GaBP2 in R3m (+1% biaxial strain in the (0001) plane) was studied in r2SCAN+D3(BJ), where its calculated minimum direct band gap equals 1.443 eV.
Within GW (G₀W₀@r2SCAN), ordered HgTe0.5S0.5 in P1, No. 1 is found to have a calculated minimum direct band gap of 1.402 eV.
Within HSE06 hybrid DFT, InAlWO6 (indium aluminum tungsten oxide) in P-31c, No. 163 (biaxially strained by +3% in the (0001) plane) is found to have a calculated minimum direct band gap of 4.031 eV.
bct silicon in I4/mmm, No. 139 (+1.5% [001] uniaxial strain) was studied in HSE06 hybrid DFT (remark: doubtful), where its calculated minimum direct band gap equals 0.688 eV. In the lab, unstrained Si (phase not stated) shows a smallest direct gap of 3.4 eV (4.2 K, at the Γ point).
Within rev-vdW-DF2, GeI2 (germanium diiodide) in P6_3mc, No. 186 (in the GeAt2 lattice) is found to have a calculated minimum direct band gap of 2.007 eV. Measurements on unstrained GeI2 (P-3m1) find a band gap of 2.59 eV (optical measurement).
Within HSE06 hybrid DFT, YCsO2 in P63/mmc is found to have a calculated minimum direct band gap of 2.749 eV.
Cs4BiAsO5 in Cm, No. 8 (in the Cs4BiSbO5 lattice) was studied in HSE06 hybrid DFT, where its calculated minimum direct band gap equals 3.581 eV and its median photon energy hν for optical transitions equals 9.171 eV.
Within r2SCANh, Li2ZnBr2I2 in P1, No. 1 (+2% [010] uniaxial strain) is found to have a calculated minimum direct band gap of 4.613 eV.